Q: What does hybrid DFT (HSE06) give for tetragonal Ge (P4_32_12) (+3% (100) biaxial strain)?
A: The calculated E_gap is 0.71 eV.

Q: What does hybrid DFT (HSE06) give for monoclinic SrGa2NpBr8 (P2/m)?
A: The calculated E_gap is 1.43 eV.

Q: What does DFT (r2SCAN) give for cubic La3Cu3Bi2Sb2 (I2_13)?
A: The calculated E_gap is 0.41 eV.

Task: estimate the hybrid DFT (HSE06) result for orthorhombic SrMn2CrF8 (Cmmm).
Answer: calculated E_gap 3.18 eV

Task: estimate the hybrid DFT (HSE06) result for bartelkeite (PbFeGe3O7(OH)2·H2O).
Answer: calculated E_gap 3.17 eV

Task: estimate the TPSSh result for Ba2CdH6 (I4/mmm).
Answer: calculated E_gap 2.09 eV

Q: What does DFT (r2SCAN) give for rhombohedral B5As2P3 (R3m)?
A: The calculated E_gap is 1.18 eV.

Q: What does hybrid DFT (HSE06) give for CuGaTeSe (R3m)?
A: The calculated E_gap is 0.00 eV.
As measured, CuGaTeSe (I-42d) has a band gap of 1.5 eV (film, optical transmittance and reflectance).

Task: estimate the hybrid DFT (HSE06) result for Cs2LiCaCl5 (Cmc21).
Answer: calculated E_gap 6.45 eV

Task: estimate the hybrid DFT (HSE06) result for triclinic Ca(H2SO4)2(HSO4)2 (P-1).
Answer: calculated E_gap 8.08 eV

Task: estimate the hybrid DFT (HSE06) result for Li6Cd5SnSb4 (I-4).
Answer: calculated E_gap 0.00 eV

Task: estimate the DFT (r2SCAN) result for orthorhombic Hf3MoC3N (Amm2).
Answer: calculated E_gap 0.00 eV

Task: estimate the hybrid DFT (HSE06) result for orthorhombic CaRhIr (Imma).
Answer: calculated E_gap 0.00 eV

Q: What does DFT (r2SCAN) give for orthorhombic Sr2LaAu (Amm2)?
A: The calculated E_gap is 0.00 eV.

Q: What does hybrid DFT (HSE06) give for Ag2HP3O9 (P-1)?
A: The calculated E_gap is 3.94 eV.

Q: What does hybrid DFT (HSE06) give for CaLi2As2 (P-3m1) (on the lattice of CaCu2As2)?
A: The calculated E_gap is 0.00 eV.

Q: What does r2SCANh give for rhombohedral perovskite CsGeBr3?
A: The calculated E_gap is 2.18 eV.

Task: estimate the r2SCAN+D4 result for matlockite-type BaFCl.
Answer: calculated E_gap 5.91 eV

Q: What does HSE06 with spin-orbit coupling give for antiperovskite Ba3SnO (Pm-3m)?
A: The calculated E_gap is 0.00 eV.

Task: estimate the MN15 result for hexagonal YSH (P-6m2).
Answer: calculated E_gap 3.99 eV

Q: What does hybrid DFT (HSE06) give for orthorhombic RbTlF2 (Pmc2_1)?
A: The calculated E_gap is 3.96 eV.

Task: estimate the DFT-LDA result for trigonal MgBeZnSe3 (P3m1) (+1.2% [1-100]/[0001] shear strain).
Answer: calculated E_gap 1.91 eV

Task: estimate the hybrid DFT (HSE06) result for tetragonal Y2VO4(PO4) (I-4m2).
Answer: calculated E_gap 4.67 eV

Task: estimate the HSE06+D3 result for rhombohedral CuSbS3 (R-3).
Answer: calculated E_gap 1.10 eV

Q: What does HSE06+D3 give for orthorhombic Cu2GeTeSe2 (Cmc2_1)?
A: The calculated E_gap is 0.89 eV.

Q: What does HSE06+D3 give for trigonal BaSn2 (P-3m1)?
A: The calculated E_gap is 0.00 eV.

Task: estimate the DFT (r2SCAN) result for tetragonal Nb2RuPd (P4/mmm).
Answer: calculated E_gap 0.00 eV

Task: estimate the hybrid DFT (HSE06) result for rhombohedral NaTl2AsCl6 (R-3).
Answer: calculated E_gap 4.07 eV

Task: estimate the hybrid DFT (HSE06) result for triclinic Co2GeF8 (P-1).
Answer: calculated E_gap 4.98 eV

Task: estimate the r2SCAN+rVV10 result for hexagonal TiNiIn (P6_3/mmc).
Answer: calculated E_gap 0.00 eV

Task: estimate the DFT (PBEsol) result for tetragonal GeSnO4 (I4_1md).
Answer: calculated E_gap 1.03 eV

Q: What does WC give for trigonal MgPb2SSe2 (P3m1)?
A: The calculated E_gap is 0.45 eV.